{"compound": "Y2GeMoO8", "space_group": "I-4", "method": "r²SCAN", "electron mass m* in the basal (ab) plane [m_e]": 2.5}
{"compound": "NaNiUS3", "space_group": "Cmcm", "method": "r²SCAN", "magnitude of the Ni spin magnetic moment with spin-orbit coupling [μB]": 0.64, "magnitude of the U spin magnetic moment with spin-orbit coupling [μB]": 1.57, "total spin magnetic moment with spin-orbit coupling [μB per formula unit]": 0.91}
{"compound": "amorphous HfO2–Al2O3–TiO2–ZrO2 (67.5 mol% HfO2, 18.3 mol% Al2O3, 7.1 mol% TiO2, 7.1 mol% ZrO2)", "method": "r²SCAN+rVV10", "remark": "a learned potential made the glass", "ρ [g/cc]": 7.28}
{"compound": "C2H6Br5SeTa", "space_group": "Cmc21", "system": "-0.8% biaxial strain parallel to (100)", "method": "optB88-vdW", "remark": "doubtful", "me* [m_e]": 3.75}
{"compound": "BiGeO4 (1 1 -1) surface", "space_group": "P2/c", "method": "r²SCAN+rVV10", "surface energy σ [J m-2]": 0.8}
{"compound": "HfAg3 (1 0 0) surface", "space_group": "P4/nmm", "system": "d_slab = 6.4 Å", "method": "HSE", "remark": "doubtful: it includes the strain energy of another functional's geometry", "surface energy σ [J m-2]": 1.3}
{"compound": "ScSnSbTe4", "space_group": "R3m", "method": "rVV10", "theoretical smallest valence-to-conduction band gap at the same k-point [eV]": 0.476}
{"compound": "Sr2ZrIrO6", "space_group": "I4/m", "method": "r²SCAN", "ε2 at 0.5 eV excluding the intraband (Drude) term": 1.2, "ε2 at 0.75 eV excluding the intraband (Drude) term": 0.26, "ε2 at 1 eV excluding the intraband (Drude) term": 0.08, "ε2 at 1.25 eV excluding the intraband (Drude) term": 0.02, "ε2 at 1.5 eV excluding the intraband (Drude) term": 0.00, "ε2 at 2 eV excluding the intraband (Drude) term": 0.00}
{"compound": "MoO3/BiOI van der Waals heterostructure", "method": "HSE06 with r²SCAN's spin-orbit shift", "remark": "unreliable, as it has next to no gap", "theoretical Eg(BiOI) [eV]": 2.01, "theoretical Eg(MoO3) [eV]": 3.04}
{"compound": "Sr2AlIrO6", "space_group": "Fm-3m", "method": "r²SCAN", "bulk modulus B0 [GPa]": 189}
{"compound": "TiFe4Al", "space_group": "F-43m", "method": "r²SCAN", "orbital-resolved DOS at EF for Ti 3d (eV⁻¹ per Ti atom)": 0.27, "orbital-resolved DOS at EF for Fe 3d (eV⁻¹ per Fe atom)": 0.35, "orbital-resolved DOS at EF for Al 3p (eV⁻¹ per Al atom)": 0.27}
{"compound": "Sr3Cu4Ge4 (0 1 3) surface", "space_group": "Immm", "method": "r²SCAN", "surface energy σ [J m-2]": 1.0}
{"compound": "YSnF7 (1 0 0) surface", "space_group": "P21/c", "system": "F termination above F", "method": "r²SCAN", "surface energy σ [J m-2]": 0.3}
{"compound": "LiCo2P3O10", "space_group": "P21/m", "method": "r²SCAN+U", "E_hull [meV per atom]": 0.0, "mass density [g/cc]": 3.61}
{"compound": "Li2GeBr4", "space_group": "I4/mmm", "method": "BEEF-vdW", "me* [m_e]": 0.25}
{"compound": "ZnIn2Se4", "space_group": "Fd-3m", "method": "r²SCAN+rVV10", "theoretical bandgap energy [eV]": 0.8, "observed": "ZnIn2Se4 (I-4): band gap 1.82 eV"}
{"compound": "TiVN", "space_group": "P3m1", "method": "GGA-PBEsol", "second-order elastic constant C13 [GPa]": 110.2, "second-order elastic constant C33 [GPa]": 457.7, "second-order elastic constant C44 [GPa]": 96.29, "directionally averaged bare plasma frequency [eV]": 2.123, "Drude ħω_p (ab-plane component) [eV]": 2.018, "unscreened plasma frequency along c [eV]": 2.321}
{"compound": "InAlN (In fraction 0.1875)–AlGaN (Al fraction 0.125) heterointerface grown on GaN(0001)", "method": "HSE06 with spin–orbit coupling", "conduction band offset Ec(Al0.125Ga0.875N) − Ec(In0.1875Al0.8125N) [eV]": -0.171, "theoretical Eg(In0.1875Al0.8125N) [eV]": 3.668, "theoretical Eg(Al0.125Ga0.875N) [eV]": 3.466}
{"compound": "Fr2LiCeI6", "space_group": "Fm-3m", "method": "HSE", "maximum absolute local magnetic moment on Ce (atomic-sphere integration) [μB]": 1.00}
{"compound": "KCr5Se8", "space_group": "C2/m", "method": "r²SCAN", "valence band edge splitting ΔEv between spin channels [eV]": 0.31, "fully spin-polarised energy range at the bottom of the conduction band [eV]": 0.68}
{"compound": "Ag2AtF·H2O", "space_group": "P21", "method": "r²SCAN+rVV10", "E_hull [meV per atom]": 0.0, "mass density [g/cc]": 6.82, "formation energy with SOC [eV per atom]": -0.842}
{"compound": "Ta2O5", "space_group": "Pmma", "method": "r²SCAN", "remark": "has imaginary modes; without LO-TO splitting", "highest-frequency Γ mode without LO–TO splitting [cm⁻¹]": 909}
{"compound": "Ca2AgSbSe4", "space_group": "P2/m", "method": "r²SCAN+rVV10", "average QTAIM charge of Ag [e]": 0.41, "average QTAIM charge of Ca [e]": 1.48, "average QTAIM charge of Sb [e]": 1.12, "average QTAIM charge of Se [e]": -1.12}
{"compound": "RbNa2Ag3Sb2", "space_group": "R-3m", "method": "r²SCAN+rVV10", "heat of formation [eV per atom]": -0.4}